Computed values

Crystal	Space group	System	Functional	Computed band gap [eV]	observed
ScSiGeTaO8	I-4m2	-	PBEsol	3.8	-
Co4PtNi	P6/mmm	at a pressure of 9 GPa	HSE06	0.0	-
Ba2SrNiO4	C2/c	-	PBEsol+DMFT	2.8	-
GaGeO3	P-31m	start: r²SCAN	GW (G0W0@r²SCAN)	4.8	-
In3NbS4	I-43m	-	MGGAC	2.2	-
AlB3N4	P-43m	-0.5% uniaxial strain along [110]	HSE06	4.9	-
K3InCl6	P21/c	-	HSE06	5.0	-
antiperovskite Ca3SnO	-	(111) in-plane biaxial strain of -0.75%	HSE06	0.4	-
NbVS5	P21/m	sheet, 2 layers	rVV10	0.0	-
Nb2Ti4Co3	P-3m1	-	r2SCAN	0.0	-
NaLi2VSe4	I-42m	-	HSE06	1.9	-
Ta7WSi16	F222	-	r2SCAN	0.0	-
Li2Sn3Br8	P-1	-	HSEsol	3.4	-
Nb2O5 (niobium pentoxide)	P-1	-	r2SCAN	2.8	Nb2O5 (orthorhombic T-phase, Pbam): band gap 3.42 eV (powder, UV-vis spectroscopy)
hydroxyl topaz (Al2SiO4(OH)2)	Pnma	-	HSE06+D3	7.7	-
CrRhS3	R-3	-	r²SCAN+rVV10	0.9	-